Within r2SCANh, spessartine garnet Al₂Mn₃Si₃O₁₂ is found to have a modulus of elasticity in shear (isotropic) of 97.1 GPa, an E (polycrystalline average) of 248 GPa, an orientation-averaged Poisson's ratio of 0.275, an elastic stiffness coefficient c11 of 317 GPa, an elastic stiffness coefficient c12 of 117 GPa and an elastic stiffness coefficient c13 of 117 GPa. In the lab, it shows a shear modulus of 96.3 GPa (spessartite, garnet, single crystal, 298 K, 95 mol% spessartite), a Poisson's ratio of 0.274 (garnet, 298 K, Hill average from single-crystal constants, resonance), a C11 of 309.5 GPa (spessartite, garnet, single crystal, 298 K, 95 mol% spessartite) and a C12 of 114 GPa (295 K, Brillouin scattering).